Calculations on Mg3MnS4 (magnesium manganese sulfide) [No. 215] with DFT-HSE06 yield a calculated minimum vertical gap between the valence and conduction bands of 3.99 eV.
Calculations on Cu2NiO3 (copper nickel oxide) [No. 59] (at T = 600 K) with r2SCAN+U yield a size of cubic forces relative to harmonic forces in per cent for classical thermal motion of 28, a percent of heat-carrying phonon scattering due to four-phonon processes of 12 and a percentage contribution of tunneling to thermal conductivity of 6.
Calculations on CaCTeO5 [No. 61] (at T = 600 K) with DFT-r2SCAN yield a median mean free path of heat-carrying phonons of 8.8 nm, a κ-weighted median phonon speed of 2.6 km/s and a thermal-conductivity-weighted median phonon lifetime of 3.2 ps.
With DFT-r2SCAN, we obtain for ZnTiNb2O8 (zinc titanium niobium oxide) [No. 3] a heat capacity per unit mass at constant volume and 298 K of 0.529 J/g·K.
With a Pourbaix diagram (r2SCAN, with tabulated energies of ions and oxides), we obtain for HfCo2Si2 (hafnium cobalt silicide) [No. 139] (pH: 7) an aqueous decomposition free energy ΔG_pbx at 1.23 V and pH 7 of 6.30 eV atom⁻¹, a fraction of non-O, non-H atoms dissolved or released as gas at pH 7 and 1.23 V of 20 % and a V(O-containing solid products)/V(parent) at pH 7, E = 1.23 V of 1.9.
With DFT-PBEsol, we obtain for a (103)-oriented surface of LuCoC (lutetium cobalt carbide) [No. 131] a specific surface energy of 2.2 J/m^2.
Calculations on C13H14FeO5 [No. 2] with r2SCAN + SOC yield a r2SCAN+SOC band gap of 3.95 eV.
Calculations on PbSn3Te4 (lead tin telluride) [No. 221] with r2SCAN+rVV10 yield a V_zz at the Pb nucleus of 0.00 ×10²¹ V/m², a V_zz at the Sn nucleus of -0.197 ×10²¹ V/m² and a tin electric field gradient (EFG) asymmetry parameter of 0.00.
With DFT-r2SCAN, we obtain for Ag2HgGeS4 [No. 121] a static dielectric constant ε_0 of 14.
With PET-OMAD-S (machine-learned potential), we obtain for TaZrC (tantalum zirconium carbide) [No. 156] (remark: doubtful: the cell is unstable against strain in DFT) an isotropic shear modulus μ (Hill approximation) of 72.42 GPa, a Hill Young's modulus E_H of 189.1 GPa, a second-order elastic constant C11 of 319.6 GPa, a second-order elastic constant C12 of 84.96 GPa, a second-order elastic constant C13 of 87.94 GPa and a second-order elastic constant C33 of 298.6 GPa.
Calculations on O_P in La8As3P3N [No. 166] (substitution level 1/6) with DFT-HSE06 yield a substitution energy E_sub of -1.4 eV.
With DFT-r2SCAN, we obtain for the 121Sb Mössbauer parameters of SrRhCuSb2 (strontium rhodium copper antimonide) [No. 129] a mean isomer shift δ with respect to InSb of 0.46 mm/s.
Calculations on LuPSe4 [No. 2] with r2SCAN+rVV10 yield an average Bader charge of Lu of 1.92 e, an average Bader charge of P of 0.51 e and an average Bader charge of Se of -0.61 e.
Calculations on MoB2O6 [Ibam] with r2SCAN shifted to the HSE06 gap yield a refractive index n_a at 589 nm of 1.92, a refractive index n_b at 589 nm of 2.05 and an index of refraction along c at a wavelength of 589 nm of 2.11.
Calculations on a randomly mixed alloy of CuAl0.125Ga0.875Te2 [No. 122] with r2SCAN+rVV10 yield a mean nearest-neighbor Al–Te bond distance of 2.63 Å and a mean nearest-neighbor Ga–Te bond distance of 2.64 Å.
Calculations on WCrAsO [No. 129] with DFT-r2SCAN yield a density of states at the Fermi energy including spin-orbit interaction of 0.27 per eV per atom.